Calculated properties

Sr4FeNbO8 in Cmmm
functional: r2SCAN+U
computed band gap: 2.12 eV

B20 AlPt in P2_13, uniaxial [001] strain of -2.4%
functional: PBEsol+SOC
computed band gap: 0.00 eV
experimental value: unstrained AlPt (cubic chiral B20 (FeSi type), P213): band gap = 0 eV (metallic, no gap)

HoPS2Se2 in P-1
functional: r2SCAN+rVV10
remark: 4f levels left out
computed band gap: 1.98 eV

Ge3Si in P-4m2
functional: r²SCAN
computed band gap: 0.56 eV

GdPt2Si2 in P4/nmm
functional: r2SCAN+rVV10
computed band gap: 0.00 eV

Al3F12Fr2K in R-3m
functional: HSE06
computed band gap: 8.98 eV

BIn2Sb3 in I-4m2
functional: LDA
computed band gap: 0.00 eV

GaLi2Se4Tl in I-4
functional: HISS
computed band gap: 2.49 eV

Cd4SSe2Te in I-42m
functional: r²SCAN
computed band gap: 1.08 eV

IrPS in P2_13, uniaxial [001] strain of +1.2%
functional: HSE06
computed band gap: 2.69 eV

MnN5Sr5 in C2/m
functional: HSE06
computed band gap: 0.54 eV

ZnAl3 in Pm-3m
functional: r²SCAN
computed band gap: 0.00 eV

ScAgCuGa in F-43m
functional: HSE12
computed band gap: 0.00 eV

AlCrMnO4 in Imma
functional: HSE06
computed band gap: 3.78 eV

C24H22Cl6N6O4Zn in C2
functional: HSE06
computed band gap: 5.22 eV

FeCoBe in I4mm
functional: r²SCAN
computed band gap: 0.00 eV